Computed values

- monoclinic Na₆ZnSn₂ (space group C2/m, #12), (010)-oriented surface, 8.1 Å slab: DFT (r2SCAN) calculated electronic band gap 0.00 eV
- trigonal CuGeSeI (space group P3m1, #156): hybrid DFT (HSE06) calculated electronic band gap 0.94 eV
- hexagonal close-packed Y, -1.5% (112̄0) biaxial strain: PBEsol+SOC calculated electronic band gap 0.00 eV; vs expt.: unstrained Y (α, P63/mmc): band gap 0 eV (a metal, no gap)
- alpha-MgH₂, uniaxial [110] strain of +0.5%: PBE0 calculated electronic band gap 5.50 eV
- Pb4Y3F17 (space group R-3): r2SCANh calculated electronic band gap 6.43 eV
- tetragonal InGa₂AlAs₄ (space group P4̄m2, #115), keeping the InGa₂AlP₄ lattice: HSE06@PBE calculated electronic band gap 1.71 eV
- Ba2FeO4 (space group C2/m): DFT (r2SCAN) calculated electronic band gap 1.14 eV
- chalcopyrite CdGeP2 (space group I-42d): an optimally tuned hybrid with spin-orbit coupling calculated electronic band gap 1.57 eV; vs expt.: band gap 1.8 eV